According to r²SCAN+rVV10, Cu2SnS2Se (Cmc21) has a volume of 20.7 Å³/atom.
At the DFT-r2SCAN level, SnRuTe (P2₁/c) shows a distance to the next valence band of 0.00 eV.
According to DFT-r2SCAN, Ba₃SrNb₂O₉ (P3̄m1) (+2% uniaxial strain along [11-20]) has a lowest optical phonon at the zone centre (negative if imaginary) of -97.25 cm⁻¹, a mean electronic relative permittivity of 4.239 and a long-wavelength refractive index (mean over directions) of 2.059.
At the r²SCAN+U level, NiAlCrO₄ (P4₁) (at 300 K) shows a cubic forces at classical thermal displacements percent of harmonic of 14, a four phonon percent of heat carrying phonons scattering of 3 and a tunnelling percent of conductivity of 6.
According to DFT-r2SCAN, Ca₂Pt₄AlSn₃ (P4̄m2) has a density of 9.67 g/cm³.
According to r²SCAN+rVV10, Ti₅CN₄ (I4/mmm) has a volume of 9.5 Å³/atom.
At the DFT-HSE06 level, ordered Mg₀.₄Cd₀.₆Te (I4̄m2) (+1.6% uniaxial strain along [100]) shows a theoretical band gap of 2.08 eV. In experiments on Mg0.4Cd0.6Te (alloy, F-43m), the band gap is 2.35 eV (film, 5 K).
At the Meep, on r²SCAN level, ZrTaO₄ (P2₁/c) shows a wire-grid extinction ratio at 365 nm of 0.2 dB and a wire-grid transmittance at 365 nm of 96 %.
According to r²SCAN+rVV10, a sheet of Hf2Sn2PtSe10 (Cm) (1 layer) has a cleavage energy of 0.29 J/m2.
According to BEEF-vdW, Nb₃B₄ (Immm) (remark: doubtful: it includes the strain energy of another functional's geometry) has a formation energy of -0.80 eV/atom.
According to SevenNet-0 (machine-learned potential), Cd₃Zn₃S₂Se₄ (P3m1) has a lowest optical phonon at the zone centre (negative if imaginary) of 22.85 cm⁻¹.
At the HISS level, ordered Sn₀.₅Ge₀.₅As (I4̄2d) (remark: doubtful: it relaxed to a cell whose proportions differ from the given one's by over 8%) shows a volume of 25.1 Å³/atom.